Within DFT-PBEsol, zinc-blende aluminum arsenide (#216) (+1.6% biaxial strain in the (111) plane) is found to have a lowest zone-centre optic mode frequency (negative when imaginary) of 342.5 cm-1, an average κ<sub>L</sub> at room temperature of 69.58 W m⁻¹ K⁻¹, a κ<sub>lat</sub> ⊥ c at room temperature of 69.31 W m⁻¹ K⁻¹, a lattice contribution to the c-axis thermal conductivity at room temperature of 70.13 W m⁻¹ K⁻¹ and a directionally averaged lattice thermal conductivity at room temperature without isotope scattering of 69.58 W m⁻¹ K⁻¹. Experiment gives unstrained AlAs (F-43m) a thermal conductivity of 91 W/(m K) (300 K, handbook value) and a thermal conductivity of 0.8 W/(cm K) (300 K). CuRu3 (P-6m2) was studied in MACE-MPA-0 (machine-learned potential), where its lowest zone-centre optic mode frequency (negative when imaginary) equals 104.6 cm-1. ordered Sc<sub>0.5</sub>In<sub>0.5</sub>N (#129) was studied in DFT-PBEsol, where its lowest zone-centre optic mode frequency (negative when imaginary) equals 114.1 cm-1, its average κ<sub>L</sub> at room temperature equals 12.82 W m⁻¹ K⁻¹, its κ<sub>lat</sub> ⊥ c at room temperature equals 14.50 W m⁻¹ K⁻¹, its lattice contribution to the c-axis thermal conductivity at room temperature equals 9.469 W m⁻¹ K⁻¹ and its directionally averaged lattice thermal conductivity at room temperature without isotope scattering equals 12.83 W m⁻¹ K⁻¹. In<sub>3</sub>Ga<sub>2</sub>AlN<sub>6</sub> (#8) was studied in GFN1-xTB (tight binding), where its lowest zone-centre optic mode frequency (negative when imaginary) equals 64.59 cm-1. BeHgZnTe<sub>3</sub> (#156) was studied in DFT-PBE, where its lowest zone-centre optic mode frequency (negative when imaginary) equals 25.29 cm-1. hcp yttrium (+1.5% biaxial strain in the (0001) plane) was studied in DFT-PBE, where its lowest zone-centre optic mode frequency (negative when imaginary) equals 93.23 cm-1. Within MACE-MPA-0 (machine-learned potential), La2CuTiO6 (Fm-3m) is found to have a lowest zone-centre optic mode frequency (negative when imaginary) of -245.1 cm-1. ordered RuGe<sub>0.5</sub>Si<sub>0.5</sub> (#123) was studied in MACE-MPA-0 (machine-learned potential), where its lowest zone-centre optic mode frequency (negative when imaginary) equals 97.21 cm-1. AlB<sub>2</sub>N<sub>2</sub>P (#119) was studied in SevenNet-0 (machine-learned potential) (remark: doubtful: it relaxed to a cell whose proportions differ from the given one's by over 8%), where its lowest zone-centre optic mode frequency (negative when imaginary) equals 216.2 cm-1. WSeTe (#164) (+2% biaxial strain in the (0001) plane, other dimensions held) was studied in rev-vdW-DF2, where its lowest zone-centre optic mode frequency (negative when imaginary) equals 20.37 cm-1. Within DFT-PBEsol, zinc-blende indium phosphide (-1% uniaxial strain along [111]) is found to have a lowest zone-centre optic mode frequency (negative when imaginary) of 297.4 cm-1. Within DFT-PBEsol, Ti<sub>2</sub>RuMo (#123) is found to have a lowest zone-centre optic mode frequency (negative when imaginary) of 146.5 cm-1, an ab-plane electron-phonon resistivity at room temperature of 9.238 micro-ohm cm, a c-axis resistivity due to electron-phonon scattering at room temperature of 10.75 micro-ohm cm, an EPC constant λ of 0.411 and an average distance an electron travels between collisions at room temperature of 7.868 nm. Within DFT-PBEsol, ordered Ga<sub>0.5</sub>Al<sub>0.5</sub>N (#123) (at 5 GPa) is found to have a lowest zone-centre optic mode frequency (negative when imaginary) of 230.2 cm-1, an average κ<sub>L</sub> at room temperature of 32.06 W m⁻¹ K⁻¹, a κ<sub>lat</sub> ⊥ c at room temperature of 34.05 W m⁻¹ K⁻¹, a lattice contribution to the c-axis thermal conductivity at room temperature of 28.08 W m⁻¹ K⁻¹ and a directionally averaged lattice thermal conductivity at room temperature without isotope scattering of 32.29 W m⁻¹ K⁻¹. Within DFT-PBEsol, Ga<sub>2</sub>AlSbAs<sub>2</sub> (#119) is found to have a lowest zone-centre optic mode frequency (negative when imaginary) of 53.86 cm-1, an average κ<sub>L</sub> at room temperature of 20.18 W m⁻¹ K⁻¹, a κ<sub>lat</sub> ⊥ c at room temperature of 23.69 W m⁻¹ K⁻¹ and a directionally averaged lattice thermal conductivity at room temperature without isotope scattering of 20.46 W m⁻¹ K⁻¹. Within PET-OMat-S (machine-learned potential), Fe<sub>2</sub>IrNi (#123) is found to have a lowest zone-centre optic mode frequency (negative when imaginary) of 76.80 cm-1. Within DFT (LDA), nickel(II) telluride (NiTe) (#194) (on the lattice of PdTe) is found to have a lowest zone-centre optic mode frequency (negative when imaginary) of 42.00 cm-1.